Calculated properties

* BiC2CsO6 (C2/c): hybrid DFT (HSE06) computed energy gap 5.8 eV
* TlAuNpTe3 (P21/m): hybrid DFT (HSE06) computed energy gap 0.0 eV
* Pd8Se (P-62m): DFT (r2SCAN) cell volume per atom 15 Å3/atom
* Ag3HfMn2 (P4/mmm): DFT-PBEsol D_calc 10.34 g cm⁻³, avg. NN distance r_NN 2.794 angstrom, length of lattice vector a 2.849 angstrom, lattice parameter c 12.11 angstrom, Ag-site bond distance averaged over the first neighbor shell 2.951 angstrom
* TlUBr4 (C2/c): r²SCAN+U energy above the convex hull 80 meV atom⁻¹, D_calc 6.08 g cm⁻³
* Cl8Co2Rb3 (R-3m): DFT (r2SCAN) average spin moment m_s per Co site including the moments it induces 3.48 Bohr magnetons
* MgPd12Zr3 (P4/mmm): DFT (r2SCAN) D_calc 10.33 g cm⁻³, formation energy with respect to competing phases -5 meV atom⁻¹, cohesive energy (E_coh) 5.03 eV atom⁻¹, DOS at E_F 0.27 per eV per atom
* CoMnNi10 (C2/m): DFT-PBEsol density of states within about 0.4 eV of the Fermi energy 1.263 states/eV per atom, near-E_F spin polarization -45.74 %, largest local spin magnetic moment μ_spin 3.042 Bohr magnetons
* O2Te (Fdd2): DFT-PBEsol (remark: doubtful: it relaxed to a cell whose proportions differ from the given one's by over 8%) cell volume per atom 15 Å3/atom; vs experiment: O2Te (P41212): volume = 14.70 Å³/atom (diffraction)
* SrZn2WN4 (I-42m): r²SCAN shifted to the HSE06 gap photon energy at which the direct absorption coefficient reaches 1 μm⁻¹ 3.22 eV, computed excess of the optical onset over the energy gap 0.30 eV, photon energy at which the direct absorption coefficient reaches 10 μm⁻¹ 3.45 eV, α at 589 nm (direct transitions only) 0.00 per μm, ideal PCE at 0.5 μm absorber thickness (direct transitions only) 2.4 %
* NaBr(100) grown on rhombohedral BaTiO3(11-20): r²SCAN+rVV10 separation work 0.409 J m-2, shortest interatomic distance across the interface 2.28 angstrom, interfacial dipole -0.460 eV
* AlN, Ge-for-Al substitution paired with a B-for-Al substitution: DFT (r2SCAN) transition level ε(+/-) measured from the VBM 3.87 eV